r²SCAN run on MgCrV3S8 [R3m] finished: partial DOS of Cr 3d states at E_F per eV and Cr atom = 0.45, partial DOS of V 3d states at E_F per eV and V atom = 1.40, partial DOS of S 3p states at E_F per eV and S atom = 0.14
r²SCAN run on Sc3Fe4Ge4 [Immm] finished: partial DOS of Sc 3d states at E_F per eV and Sc atom = 0.77, partial DOS of Fe 3d states at E_F per eV and Fe atom = 0.95, partial DOS of Ge 4s states at E_F per eV and Ge atom = 0.011, partial DOS of Ge 4p states at E_F per eV and Ge atom = 0.16
r²SCAN run on Ba8AgZn2 [C2/m] finished: DOS(E_F) = 1.04 per eV per atom
r²SCAN run on LaSc2Ga3 [P4/mmm], +0.8% biaxial strain in the (001) plane finished: strain perpendicular to the (001) plane = -0.780 %
r²SCAN run on ordered In0.25Ga0.75As [P-43m] finished: min. optical phonon freq. at Γ (imag. as negative) = 62.55 1/cm, mean phonon thermal conductivity κ_ph at a temperature of 300 K = 24.18 W/m·K, isotopically pure lattice thermal conductivity κ_pure at 300 K, averaged over x, y and z = 24.42 W/m·K
r²SCAN+rVV10 run on C12H11NO6 [P-1] finished: average atomic basin volume of carbon from Bader analysis = 9.0 Å3, average atomic basin volume of hydrogen from Bader analysis = 6.2 Å3, average atomic basin volume of oxygen from Bader analysis = 15.8 Å3, average atomic basin volume of nitrogen from Bader analysis = 7.0 Å3
r²SCAN run on La2Rh3ZnSn4 [P-4m2] finished: electronic density of states N(E_F) with SO coupling = 0.59 per eV per atom
r²SCAN run on Ni2CuAl [Fm-3m] finished: enthalpy of formation = -0.4 eV/atom [experiment: Ni2CuAl (alloy, Pm-3m): formation enthalpy = -155.6 kJ/mol (high-temperature direct reaction calorimetry)]
PBEsol+DMFT run on Ni2VPO7 [Cm] finished: long-time d-shell moment in the paramagnet (maximum over sites) = 1.881 μB, maximum instantaneous local moment of a d shell = 1.915 μB
r²SCAN run on GeTa2O6 [C2/c] finished: calculated density = 7.77 g/cc, energy above the convex hull of competing phases = 22 meV/atom, cohesive energy per atom = 6.78 eV/atom
r²SCAN run on K2ZnPu3O12 [P-1] finished: density of states effective mass for electrons = 6.9 m_e, CB effective density of states at 300 K = 4.5e+20 cm⁻³, energy separation to the next conduction band of the same spin = 0.11 eV, separation between the spin-up and spin-down conduction band minima = 0.07 eV, effective mass (holes) = 25 m_e, m_h* (DOS) = 10 m_e
r²SCAN run on Ca3Ga4O9 [Cmm2] finished: elastic tensor component C11 = 191 GPa, elastic tensor component C12 = 77.3 GPa, elastic tensor component C13 = 61.7 GPa, elastic tensor component C22 = 163 GPa, elastic tensor component C23 = 60.3 GPa, elastic tensor component C33 = 184 GPa
r²SCAN run on V5S4 [I4/m], neutral V vacancy, site 8h at 0.3 0.38 0, V-rich finished: formation energy E_f = 1.0 eV
PBEsol with spin–orbit coupling run on MgPdAu2 [P4/mmm] finished: a-axis plasma energy = 5.1 eV, Drude plasma energy ħω_p in the c direction = 3.8 eV
r²SCAN with HSE06 band edges run on kotoite (Mg3(BO3)2), C dopant on an O site (C_O), at (0.25, 0.68, 0), Wyckoff 4g, synthesis conditions most conducive to this defect (remark: further charges may be stable) finished: formation energy in the -2 charge state with the Fermi level at the valence band maximum = 13.38 eV
r²SCAN run on ordered Hf0.5Zr0.5O2 [Pc], oxygen–zirconium divacancy (V_O–V_Zr), compositionally ordered alloy finished: (-2/-3) triple acceptor level above the valence band = 4.17 eV, (-3/-4) transition level above the valence band = 4.56 eV
GGA-PBEsol run on Ba2AuSe [Pmmn] finished: average DOS within approximately ±0.2 eV of the Fermi level = 0.505 states/eV per atom, G_VRH = 15.31 GPa, Hill-averaged Young's modulus = 39.88 GPa, Poisson's ratio (Hill) = 0.303, polycrystalline longitudinal elastic wave velocity v_l = 2.884 km/s, polycrystalline shear wave velocity = 1.534 km/s
r²SCAN run on CsCoOsP2 [I-4m2] finished: calculated band-gap energy (incl. SOC) = 0.00 eV
r²SCAN run on YRh3C [Pm-3m] finished: Im ε_inter at ħω = 3 eV = 16, Im ε_inter at ħω = 5 eV = 12
HSE03 run on TiZnIn2 [P4/mmm] finished: calculated band gap = 0.0 eV
r²SCAN+rVV10 run on glassy Si0.68Ca0.32O0.609N0.714 (remark: a learned potential made the glass; this method failed its lab check; its conductivities tend to be low) finished: thermal conductivity (Allen-Feldman, 600 K) = 1.18 W/m·K
r²SCAN+rVV10 run on Sc4NIBr4 [C2/m] finished: volume-normalized absorption cross section of a small nanosphere in water (400–700 nm) = 20 μm²/μm³, volume-normalized absorption cross section of a small nanosphere in water (700–1350 nm) = 9.8 μm²/μm³
r²SCAN+U run on Ba2CeSbO6 [C2/m] finished: Sb–O nearest-neighbor distance = 2.00 Å, Ce–O nearest-neighbor distance = 2.34 Å, Ba–O nearest-neighbor distance = 2.77 Å
HSE run on CaSe [R3m] finished: calculated direct gap E_g^dir = 3.79 eV, calculated band-gap energy (incl. SOC) = 2.99 eV, calculated direct band gap with SOC = 3.72 eV [experiment: CaSe (phase not stated): smallest direct gap = 4.9 eV (2 K, at X), band gap = 3.85 eV (2 K, indirect, X-Γ)]
r²SCAN+U run on Sr3Mn2TiO9 [P-3m1], at 600 K finished: frequency at which the normalised accumulated lattice thermal conductivity reaches 50% = 108 1/cm, frequency at which the normalised accumulated lattice thermal conductivity reaches 90% = 370 1/cm
r²SCAN run on YAlO(103) surface [P4/nmm] finished: surface energy = 0.9 J/m^2
r²SCAN run on Cu2MgGaS4 [I-42m] finished: partial DOS of Cu 3d states at E_F per eV and Cu atom = 1.12, partial DOS of Ga 4s states at E_F per eV and Ga atom = 0.004, partial DOS of Ga 4p states at E_F per eV and Ga atom = 0.034, partial DOS of S 3p states at E_F per eV and S atom = 0.63
MACE-MPA-0 (machine-learned potential) run on ordered Cu2HgSn0.5Ge0.5O4 [Amm2] (remark: without LO-TO splitting) finished: highest-frequency Γ mode without LO–TO splitting = 651 1/cm
r²SCAN run on U3Si2C2 [I4/mmm] finished: calculated band-gap energy (incl. SOC) = 0.00 eV
r²SCAN+rVV10 run on CrNbS5 [P21/m], calculated at 300 K finished: third-order anharmonic force in classically sampled thermal configurations as a percent of the harmonic force = 17, percentage contribution of four-phonon processes to the scattering of heat-carrying phonons = 4, percentage of lattice thermal conductivity from wave-like tunnelling = 2
r²SCAN run on Ti4Ni3Ru [P4/mmm] finished: average Bader charge of Ti = 1.35 e, average Bader charge of Ni = -1.21 e, average Bader charge of Ru = -1.74 e
r²SCAN+rVV10 run on Rb2PtSe2 [Immm] finished: bulk modulus K = 35 GPa